First-principles data

When zinc-blende InP [F-43m] is calculated with optB88-vdW (remark: without LO-TO splitting), the highest zone-center phonon is 286 cm-1. In experiments on it, the highest zone-centre phonon is 308.2 cm⁻¹ (zincblende, 4.2 K, quoted from earlier work).

We ran r²SCAN+rVV10 shifted to the HSE06 gap on Al1 Br2 Cl1 [Amm2, #38] and found that its refractive index at long wavelengths is 1.84, its electronic permittivity is 3.38, its refractive index at 589 nm is 1.87, its birefringence at long wavelengths is 0.060, its birefringence at 589 nm is 0.064 and its Abbe number is 39.

When Ru3 Ta1 [P-6m2, #187] is calculated with PBEsol with spin–orbit coupling, the superconducting temperature at other mu star (0.10) is 5.5 K and the superconducting temperature at other mu star (0.16) is 2.7 K.

We ran r²SCAN+U on SrLaAlVO6 [I-4] and found that its formation energy is -3.31 eV/atom.

When Al2 C2 Nb3 Ti1 [P3m1, #156] is calculated with DFT-r2SCAN, the density is 5.84 g/cm³, the energy above competing phases is 5 meV/atom and the states at Fermi level is 0.38 per eV per atom.

When FeAsO4 (ferric arsenate) [P-1, #2] is calculated with DFT-HSE06, the sizes of the largest moments within atomic spheres (Fe) is 3.93 μB and the sizes of the largest moments within atomic spheres (O) is 0.12 μB. Experimentally, FeAsO4 (P21/c) has an ordered moment of 4.01 μB (for Fe, 4.2 K, time-of-flight neutron powder diffraction).

We ran DFT-r2SCAN on Ir4 La1 Mg8 [I4/mmm, #139] and found that its field gradient Vzz (La) is 4.17 ×10²¹ V/m², its field gradient's asymmetry (La) is 0.00, its quadrupole coupling size (La) is 20.8 MHz and its highest NQR line (La) is 4.45 MHz.

When K1 Nb1 O6 Y2 [C2/m, #12] is calculated with DFT-PBEsol, the lowest optical phonon at the zone centre (negative if imaginary) is 97.91 cm⁻¹, the mean electronic relative permittivity is 4.150 and the long-wavelength refractive index (mean over directions) is 2.037.

We ran r²SCAN+rVV10 on Pm-3m CoGa(110)/Fm-3m GeTe(100) and found that its shortest distance across is 2.57 Å and its interface dipole is 0.876 eV.

We ran r²SCAN+rVV10 on the (010) surface of Ba2BiInS5 [Cmc21] (ending in S over S) and found that its surface energy is 0.62 J/m2.

When Co1 Mn1 O4 [P2/m, #10] is calculated with r²SCAN+U+rVV10, the electron mass (at 2° from a) is 0.85 m_e, the electron mass (along b) is 1.0 m_e and the electron mass (at 2° from the normal to the ab plane) is 1.4 m_e.

When Ac1 Cl1 O4 Se1 [C2/m, #12] is calculated with r²SCAN shifted to the HSE06 gap, the onset of direct absorption at 1 per μm is 5.40 eV, the computed onset above band gap is 0.46 eV, the onset of direct absorption at 10 per μm is 6.28 eV, the direct absorption at 589 nm is 0.00 per μm and the efficiency of an ideal solar cell 0.5 μm thick by direct absorption is 0.0 %.

When Be on C's site next to a vacancy of C in C [Fd-3m] is calculated with DFT-HSE06 (remark: Be_C–v_C(-3) may not be converged), the binding energy (positive if they attract) (Be_C(-2) + v_C(-1) → Be_C–v_C(-3)) is 1.19 eV.

When Al1 Cu1 Gd1 [P-62m, #189] is calculated with DFT-r2SCAN, the quadrupole coupling size (Al) is 2.69 MHz and the highest NQR line (Al) is 0.791 MHz.

When ZnGeAs2 (zinc germanium arsenide) [R3m, #160] is calculated with DFT-r2SCAN, the permittivity at 633 nm (ε1) is 9.8 and the permittivity at 633 nm (ε2) is 5.3.

When K1 Li2 Rb1 Se2 [P4mm, #99] is calculated with PBEsol+D3(BJ)-ATM, the lowest optical phonon at the zone centre (negative if imaginary) is 82.10 cm⁻¹, the mean electronic relative permittivity is 4.219, the long-wavelength refractive index (mean over directions) is 2.054 and the birefringence (extraordinary less ordinary index) is -0.052.

When ottemannite tin sesquisulfide (100) (outermost layer Sn (out of SnS), subsurface S (out of SnS), S, Sn (out of SnS), S (out of SnS) and SnS) is calculated with r²SCAN+rVV10, the tensile surface stress averaged over directions is 0.5 N/m.

We ran r²SCAN+U+rVV10 on KMnAsCl6 [P312] and found that its mean spins with what they induce (Mn) is 5 μB.

When Au3 Pd4 Sn2 [C2/m, #12] is calculated with DFT-HSE06, the density of states within about 0.2 eV of the Fermi level is 0.239 states/eV per atom.

When Co2 Ir6 Ni1 [Fmmm, #69] is calculated with PBEsol+DMFT, the largest lasting moment of a d shell in the paramagnet is 0.697 μB, the largest instantaneous moment of a d shell is 1.610 μB and the mass enhancement of the quasiparticles is 1.585.

We ran DSH on W-site Se (5-fold site) in La2 O9 W2 [P-1, #2] (1/4 substitution) and found that its computed widest gap near the Fermi level is 6.153 eV and its computed gap between filled and empty levels is 6.153 eV.

When Cs1 Li1 S3 Th1 [Cmcm, #63] is calculated with r²SCAN+rVV10 shifted to the HSE06 gap, the refractive index at long wavelengths is 2.15, the electronic permittivity is 4.61, the refractive index at 589 nm is 2.24, the birefringence at long wavelengths is 0.145, the birefringence at 589 nm is 0.176 and the Abbe number is 16.

We ran r²SCAN+rVV10 on Na3Sr2EuSb2As [Amm2] and found that its hole mass (along a) is 3.2 m_e.

When Y2MnO4(AsO4) [I-4m2] is calculated with DFT-HSE06, the computed band gap is 3.29 eV.

We ran DFT-r2SCAN on Al1 Ga1 Mg1 S4 [I-4, #82] (for T = 300 K) and found that its lattice thermal conductivity within one 100 nm grain (a) is 5.1 W/(m K), its lattice thermal conductivity within one 100 nm grain (b) is 5.1 W/(m K) and its lattice thermal conductivity within one 100 nm grain (c) is 7.3 W/(m K).

We ran DFT (LDA) on O10 Sr4 Zr3 [I4/mmm, #139] (+2% strain applied along the [100] axis) and found that its computed band gap is 3.03 eV.

When Sc4Ru2CuZn [R-3m] is calculated with DFT-r2SCAN, the interband ε2 (0.5 eV) is 34, the interband ε2 (0.75 eV) is 34, the interband ε2 (1 eV) is 31, the interband ε2 (1.25 eV) is 28, the interband ε2 (1.5 eV) is 18 and the interband ε2 (2 eV) is 13.

We ran r²SCAN with HSE06 band edges on O vacancy in tetragonal PbTiO3 [P4mm] (site 1b at 0.5 0.5 0.84, in the growth that favours it most) (remark: further charges may be stable) and found that its formation energy with Fermi level in mid gap is 0.93 eV.

We ran DFT-r2SCAN on Sr2ZnCoO2S2 [P3m1] and found that its largest spin moment within a sphere is 2.20 μB.

We ran DFT-r2SCAN on CdGeAsP [Cc] and found that its volume is 23.8 Å³/atom.

When K3Sc2PaSe6 [C2/m] is calculated with r²SCAN+rVV10, the largest spin moment within a sphere is 1.10 μB.

When BaBe2P2 [I4/mmm] is calculated with DFT-PBEsol, the volume is 17.4 Å³/atom.